Task: estimate the r²SCAN result for NaTaWN4 [Pmn21].
Answer: theoretical smallest valence-to-conduction band separation at the same k-point 1.73 eV

Q: What does HSE06 give for ErAl3C3 [P6_3/mmc]?
A: The optical permittivity ε_opt is 9.23, the refractive index is 3.04, the double refraction is 0.157, the sub-bandgap reflectance is 0.255 and the electronic polarizability αe is 15.1 Å³ per formula unit.

Q: What does HSE06 give for RbCdSbCl6 [P312] (+1.2% biaxial strain in the (0001) plane)?
A: The theoretical min. direct gap is 4.363 eV, the strain energy per atom is 0.861 meV per atom and the mean in-plane stress σ∥ (positive = tensile) is 0.370 GPa.

Task: estimate the r²SCAN result for WAlO4 [Cmmm] (+1% biaxial strain in the (001) plane).
Answer: minimum optical phonon frequency ω_min at the Γ point (imaginary modes negative) 170.9 cm-1

Q: What does r²SCAN give for RbNa4Cu3F12 [Im-3]?
A: The magnetization is 0.089 T and the spin polarisation P(EF) is 100 %.

Q: What does r2SCAN+U+rVV10 give for Li2CuO2 [Immm]?
A: The formation energy is -1.60 eV atom⁻¹.
Measurements on Li2CuO2 (Immm) find a formation enthalpy of -780.6 kJ/mol, or -1.618 eV/atom (powder, 298 K, HCl solution calorimetry at room temperature).

Task: estimate the r²SCAN result for AgAuIn [P4/nmm].
Answer: Ag-site Vzz -5.97 ×10²¹ V/m², asymmetry parameter of the electric field gradient at Ag 0.00, In-site Vzz -9.59 ×10²¹ V/m², asymmetry parameter of the electric field gradient at In 0.00, abs(CQ) for In 179 MHz and highest In NQR frequency 29.8 MHz

Task: estimate the r2SCAN and r2SCAN+rVV10 result for SnSb2Te4 [R-3m].
Answer: largest ωLO among the polar modes 162 cm-1